First-principles data

Task: estimate the SevenNet-0 (machine-learned potential) result for merenskyite (PdTe$_{2}$) (+0.8% (0001) biaxial strain) (remark: without LO-TO splitting).
Answer: highest zone-center phonon frequency 119 cm⁻¹

Q: What does r²SCAN give for tetragonal BeF$_{5}$Li$_{3}$ (P4/nmm)?
A: The formation energy is -3.3 eV per atom.

Task: estimate the DD-r2SCANH with spin-orbit coupling result for RbAs4O6I (P6/mmm).
Answer: excess of the least direct gap over the band gap by DD-r2SCANH 0.58 eV

Task: estimate the the Bethe-Salpeter equation (on r2SCAN's bands, from HSE06's gap) result for monoclinic MoO$_{4}$Tl$_{2}$ (C2) (gap: HSE06).
Answer: photon energy of the first bright exciton (counted from HSE06's gap) 3.47 eV

Task: estimate the PBEsol result for NaCl-type AsSn (under uniaxial strain of +2% in the [001] direction).
Answer: volume 24 Å³ per atom

Task: estimate the r²SCAN result for monoclinic Au$_{3}$Ho (C2/m).
Answer: volume 19 Å³ per atom
When Au3Ho (Pmmn) is measured, the volume is 19.13 Å³/atom (diffraction).

Q: What does LDA give for tetragonal Ni$_{2}$Si (I4/mmm)?
A: The formation energy is -0.5 eV per atom.
Experimentally, Ni2Si (δ, orthorhombic, Pnma) has a formation enthalpy of -0.486 eV/atom.

Q: What does PBEsol with the coupling to phonons give for CaZrAl4 (R-3m)?
A: The Sommerfeld coefficient γ is 10.10 mJ/(mol K²).

Task: estimate the r²SCAN result for orthorhombic B$_{3}$Re$_{4}$W$_{2}$ (Pbcn).
Answer: net magnetic moment 0.0 μB per atom

Q: What does G0W0 with the Wannier-Mott model (from r2SCAN) give for orthorhombic H$_{5}$IrMg$_{2}$ (Cmcm) (remark: with the Wannier-Mott model standing in for that equation)?
A: The theoretical optical gap by G0W0 and the Bethe-Salpeter equation is 1.45 eV.

Task: estimate the PBE result for hexagonal Ir$_{3}$Ta (P6$_{3}$/mmc).
Answer: bulk modulus 326 GPa

Q: What does LDA give for the neutral H interstitial in alpha-Cl$_{3}$Ti (32-atom supercell, Ti-rich conditions) (remark: doubtful: it includes the strain energy of another functional's geometry)?
A: The formation energy is 0.3 eV.